Task: estimate the r2SCAN+U+rVV10 result for Cu3(TeO3)2Cl2 in C2/m.
Answer: E_hull 21 meV per atom, theoretical density 4.73 g/cm3 and heat of formation with spin-orbit effects included -0.954 eV atom⁻¹

Q: What does r2SCAN give for Y2RuIrGe2 in Pmc21?
A: The elastic constant C11 is 218 GPa, the elastic constant C12 is 134 GPa, the elastic constant C13 is 72.7 GPa, the elastic constant C22 is 189 GPa, the elastic constant C23 is 96.9 GPa and the elastic constant C33 is 224 GPa.

Q: What does r2SCAN+SOC give for mobile electrons in Ag2SiP2 in I-42d, no. 122 (remark: The undoped crystal's own electrons and holes change the coefficient by 10 μV/K or more up to 10¹⁸ per cm³ at 600 K and up to 10¹⁹ at 900 K, and the second set's often at heavier doping and lower temperature too. Those values hang on the gap, and on giving electrons and holes the same relaxation time. r2SCAN usually makes a gap too narrow. HSE06 gives these bands a gap of 0.62 eV)?
A: The thermoelectric power at 600 K and a carrier density of 1e+18 cm⁻³ is -324 uV/K, the thermoelectric power at 600 K and a carrier density of 1e+19 cm⁻³ is -234 uV/K and the thermoelectric power at 600 K and a carrier density of 1e+20 cm⁻³ is -74 uV/K.

Task: estimate the r2SCAN+rVV10 result for HgBeTe2 in Pna2_1, no. 33 (calculated at 300 K).
Answer: a-axis lattice thermal conductivity 1.3 W m-1 K-1, κ_L along b 1.5 W m-1 K-1 and LTC along the c-axis 1.6 W m-1 K-1

Task: estimate the the study of a defect (r2SCAN+rVV10, against HSE06's band edges, with one trapped carrier's self-interaction removed) result for Ag_Zn in Mg3ZnTe4 in P-43m, no. 215.
Answer: energy of formation of the defect with the Fermi energy at the gap centre, in the growth limit that favours it 0.17 eV

Task: estimate the r2SCAN result for CaAgIrF6 in P-31c.
Answer: in-plane (ab) hole effective mass 8.4 m0 and m_h* along c 6.9 m0

Q: What does r2SCAN give for RbLiHfS3 in Cmcm, no. 63 (calculated at 300 K)?
A: The a-axis lattice thermal conductivity is 3.9 W m-1 K-1, the κ_L along b is 0.93 W m-1 K-1 and the LTC along the c-axis is 3.2 W m-1 K-1.

Q: What does r2SCAN give for Ba2ZnB6O12 in P-1, no. 2?
A: The effective electron mass at 3° to the ab-plane normal is 0.60 m0, the conduction-band effective mass at 14° from the a axis is 0.71 m0 and the m_e* at 18° from the (010) plane normal is 0.73 m0.

Q: What does r2SCAN+rVV10 give for a (11-20)-oriented surface of BaTiSe3 (barium titanium selenide) in P6_3/mmc, no. 194 (top layer half a layer of Se, then BaTiSe)?
A: The vacuum work function is 4.92 eV.

Task: estimate the r2SCAN+U result for BaCr2O4 in Pmmn, no. 59.
Answer: rms atomic displacement of barium per Cartesian direction at 298 K 0.087 Å, rms atomic displacement of chromium per Cartesian direction at 298 K 0.061 Å and rms atomic displacement of oxygen per Cartesian direction at 298 K 0.073 Å

Q: What does HSE06 give for In(SeO3)F in P-1, no. 2?
A: The calculated band gap is 4.57 eV.

Task: estimate the AM05 result for a (010)-oriented surface of Cs4RhO4 in C2/m, no. 12 (film thickness 9.9 Å) (remark: doubtful: it includes the strain energy of another functional's geometry).
Answer: surface energy γ 0.45 J m-2

Q: What does r2SCAN give for a (10-10)-oriented surface of YIr3Ga2 in P6/mmm, no. 191 (top layer YIr, then Ga)?
A: The vacuum work function is 3.96 eV.

Task: estimate the r2SCAN+rVV10 with HSE06 band edges result for orthorhombic Sc2Se3(001) covered by cubic Si(110).
Answer: valence band lineup (Si measured from Sc2Se3) 0.71 eV and conduction band lineup (Si measured from Sc2Se3) 0.58 eV

Q: What does r2SCAN give for BaAl4S7 in Pmn2_1, no. 31 (remark: signs depend on the cell's orientation)?
A: The electro-optic tensor element r33 is 2.51 pm/V, the electro-optic tensor element r13 is -1.28 pm/V, the electro-optic tensor element r23 is -0.70 pm/V, the electro-optic tensor element r51 is -0.57 pm/V and the electro-optic tensor element r42 is -0.47 pm/V.

Q: What does r2SCAN give for the (110) surface of Cs2LiCo(CN)6 in Fm-3m (ending in 2 N over 2 C)?
A: The surface energy γ is 0.24 J m-2.

Task: estimate the r2SCAN with HSE06 band edges result for v_O in Cu2GaAlO4 in P-3m1, no. 164 (Wyckoff 2d, x = 1/3, y = 2/3, z = 0.09, chemical potentials most favourable to this defect) (remark: further charges may be stable).
Answer: E_form (E_F at midgap) 3.29 eV

Task: estimate the r2SCAN result for TiNb2C3 in C2/m, no. 12.
Answer: reflection dip wavelength λ_dip 530 nm and dip reflectance 34 %

Task: estimate the PBEsol result for Nb3Sb in Pm-3n (-2% uniaxial strain along [001]).
Answer: volume 17.7 Å3/atom
When unstrained Nb3Sb (Pm-3n) is measured, the volume is 18.24 Å³/atom (diffraction).

Task: estimate the r2SCAN result for ScZr2Ti in Pmmn.
Answer: electron occupation of the 3d subshell per scandium atom 1.8, band center ε_3d − E_F of occupied Sc states -0.97 eV, electron occupation of the 4d subshell per zirconium atom 3.2, band center ε_4d − E_F of occupied Zr states -1.41 eV, electron occupation of the 3d subshell per titanium atom 2.8 and band center ε_3d − E_F of occupied Ti states -1.26 eV

Q: What does r2SCAN give for MnRh4Zn3 in Pmmm, no. 47?
A: The total magnetic moment per atom is 0.50 μ_B/atom.

Q: What does r2SCAN+U give for KFe(SO5)(SO4) in P2_1/m, no. 11?
A: The electron effective mass along c is 6.8 m0.

Task: estimate the r2SCAN result for NbPtGa2 in P4/mmm, no. 123.
Answer: volume 15.6 Å3/atom

Q: What does r2SCAN+SOC give for mobile electrons in SrSc2S4 in Pnma, no. 62?
A: The thermoelectric power at 300 K and a carrier density of 1e+18 cm⁻³ is -461 uV/K, the thermoelectric power at 300 K and a carrier density of 1e+19 cm⁻³ is -267 uV/K, the thermoelectric power at 300 K and a carrier density of 1e+20 cm⁻³ is -102 uV/K and the thermoelectric power at 300 K and a carrier density of 1e+21 cm⁻³ is -34 uV/K.